First-principles data

At the optB88-vdW level, orthorhombic cadmium antimonide in No. 61 shows a rigidity modulus μ of the isotropic aggregate of 17.5 GPa, an orientation-averaged Young's modulus of 45.9 GPa, an aggregate Poisson's ratio of 0.313, a single-crystal elastic constant C11 of 57.7 GPa, a single-crystal elastic constant C12 of 31.9 GPa and a single-crystal elastic constant C13 of 27.1 GPa.
At the r2SCAN level, cubic Ti₇FeC₆N₂ in No. 225 shows a net magnetization of 0.00 μB per atom.
According to r2SCAN, monoclinic aluminum oxide in No. 12 (at T = 600 K) has a cubic anharmonic force as a percentage of the harmonic force at classical thermal displacements of 16, a four-phonon scattering as a percentage of all scattering of heat-carrying phonons of 4 and a percent of lattice heat conduction due to interband phonon tunneling of 12.
At the r²SCAN+rVV10 level, orthorhombic TlInI₂ in No. 38 shows a hole mass along the a-axis of 0.45 mₑ, a hole effective mass along b of 0.62 mₑ and a c-axis hole mass m_h,c of 0.72 mₑ.
According to HSE06, monoclinic NaMnGeF₅ in No. 15 has a maximum absolute local magnetic moment on Mn (atomic-sphere integration) of 4.30 μ_B.
At the HSE06 + spin-orbit coupling level, electrons in CdBe2Se3 in Fdd2 shows a thermopower S with 1e+18 carriers/cm³ at 600 K of -453 μV K⁻¹, a thermopower S with 1e+19 carriers/cm³ at 600 K of -267 μV K⁻¹ and a thermopower S with 1e+20 carriers/cm³ at 600 K of -127 μV K⁻¹.
At the rigid-ion Morse (force field) level, trigonal BaSr₂ZnSi₂O₈ in No. 164 shows a lowest zone-centre optic mode frequency (negative when imaginary) of 47.99 1/cm.
According to PET-OMat-S+D3(BJ) (machine-learned potential), tetragonal CaGaAlTe₄ in No. 125 has a ΔE_f of -0.71 eV/atom.
According to LDA, Ag2ZnPbTe4 in I-42m has a lowest zone-centre optic mode frequency (negative when imaginary) of 33.30 1/cm.
According to SOGGA11, rhombohedral MgLa₂SiO₆ in No. 148 has a directionally averaged hole effective mass (harmonic mean) of 1.847 mₑ.
According to r²SCAN with HSE06 band edges, a La-on-Mo antisite in rhombohedral La₆MoO₁₂ in No. 148 (growth conditions most conducive to defect formation) (remark: further charges may be stable) has an E_form at the VBM (q = -1) of 4.93 eV, an E_form at the VBM (q = -2) of 5.38 eV and an E_form at the VBM (q = -3) of 6.34 eV.
At the r²SCAN+rVV10 with HSE06 band edges level, a Se vacancy in příbramite (copper antimony diselenide) in No. 62 (Wyckoff 4c, x = 0.12, y = 0.25, z = 0.32, in the chemical potential limit that most favors the defect) (remark: further charges may be stable) shows an E_form at the VBM (q = +2) of 0.80 eV, an E_form at the VBM (q = +1) of 1.70 eV and an E_form at the VBM (q = 0) of 1.70 eV.
At the DD-RSH-CAM level, O on N's site in BN in F-43m (remark: further charges may be stable) shows a 300 K emission peak width (FWHM) for capture of a VBM hole by the 0 charge state of 0.72 eV.
At the r2SCAN level, monoclinic Ni₃GeSe₅ in No. 10 shows a net magnetization of 0.00 μB per atom.
According to r2SCAN, tetragonal Zr₅Ru₄Ga in No. 123 has a Zr–Ru nearest-neighbor distance of 2.81 Å and a Zr–Ga nearest-neighbor distance of 2.91 Å.
At the optB86b-vdW level, tetragonal MgSc₄Al₅ in No. 123 (biaxially strained by -1.5% in the (001) plane) shows a DOS near E_F (about ±0.2 eV) of 0.636 states/eV per atom.
At the r²SCAN+rVV10 level, rhombohedral CaYTe₂ in No. 166 shows a DOS at the Fermi level of 0.42 per eV per atom.
At the r²SCAN+rVV10 level, 1T-Gd₂CCl₂ (at T = 600 K) shows a lattice contribution to the thermal conductivity of 2.9 W/m·K, a κ_L (isotopically pure) of 2.9 W/m·K, a lattice thermal conductivity at a grain size of 100 nm of 2.2 W/m·K, a lattice thermal diffusivity α_L of 1.6 mm²/s, a heat capacity at constant volume (C_v) of 1.80 MJ/(m³ K) and a heat-capacity-weighted anharmonic phonon linewidth as a percentage of frequency of 4.6.
At the r²SCAN with HSE06 band edges level, an O self-interstitial in orthorhombic barium orthosilicate (remark: further charges may be stable) shows a ZPL energy for electron capture by the 0 charge state of 3.44 eV.
According to r2SCAN, tetragonal NbPd₂Zn in No. 123 has a ΔE_f of -0.46 eV/atom.
According to r2SCAN, tetragonal La₂Pd₂O₅ in No. 84 has a linear thermal expansion coefficient α_a at room temperature of 9.4 ×10⁻⁶ K⁻¹, a b-axis CTE at room temperature of 9.4 ×10⁻⁶ K⁻¹ and a lattice thermal expansion coefficient (1/c)(dc/dT) at room temperature of 7.2 ×10⁻⁶ K⁻¹.
At the r2SCAN level, YAu2ZnAl in I-4m2 shows a theoretical density of 9.84 g/cm^3.
At the PBEsol level, η′-Cu₆Sn₅ shows a bulk resistivity at room temperature of 11.0 μΩ·cm. As measured, it has a resistivity of 17.5 μΩ cm (polycrystal, 295 K, van der Pauw).
According to PBEsol, monoclinic LiVSeS₂ in No. 8 (remark: doubtful: it relaxed to a cell whose proportions differ from the given one's by over 8%) has a V/N of 21.8 Å³/atom.